DFT results

r²SCAN+rVV10 predicts that C₁₄H₁₄O₄ in P2₁ has a formation enthalpy of -0.23 eV atom⁻¹.

r²SCAN gives YbPd₅Ga₂ in I4/mmm a formation enthalpy of -0.73 eV atom⁻¹.

r²SCAN predicts that Tl2Nb3Se6 in R32 has a formation enthalpy of -0.94 eV atom⁻¹.

HSEsol gives TlPbI3 in Cmcm a formation enthalpy of -0.69 eV atom⁻¹.

r²SCAN+rVV10 predicts that K2GeOS2 in C2/m has a formation enthalpy of -1.41 eV atom⁻¹.

PET-MAD-S 1.6 (machine-learned potential) gives NaLiMgS₂ in P3m1 a formation enthalpy of -1.55 eV atom⁻¹.

r²SCAN gives Ag₂PdO₃ in P6₃cm a formation enthalpy of -0.32 eV atom⁻¹.

PBEsol predicts that Y4N3 in I-43m has a formation enthalpy of -1.60 eV atom⁻¹.

r²SCAN+U predicts that VB₄O₇ in Cmcm has a formation enthalpy of -2.54 eV atom⁻¹.

r²SCAN+rVV10 predicts that Zr₄NiGa in I422 has a formation enthalpy of -0.39 eV atom⁻¹.

PET-OMat (a learned potential that was trained on PBE), at its own relaxed structure and not DFT's gives C15 ZrCo₂ in Fd3̄m a formation enthalpy of -0.33 eV atom⁻¹. Experimentally, ZrCo2 (Fd-3m) has a formation enthalpy of -107 kJ/mol, or -0.371 eV/atom (298 K, direct synthesis calorimetry).

PET-MAD-S 1.6 (machine-learned potential) gives ZnCd₂Al₂Se₆ in P1 a formation enthalpy of -0.88 eV atom⁻¹.